Formula  Space group  Theory  B/G ratio  v<sub>l</sub> [km/s]  Shear-wave speed c<sub>s</sub> [km/s]  Debye-averaged speed of sound [km/s]  Debye temperature θ<sub>D</sub> [K]  Glass limit of κ<sub>lat</sub> [W/(m·K)]  observed
perovskite CaO<sub>3</sub>Rh  Pnma  r²SCAN  2.43  7.13  3.67  4.11  546  1.6  Debye temperature 530 K (from the heat capacity)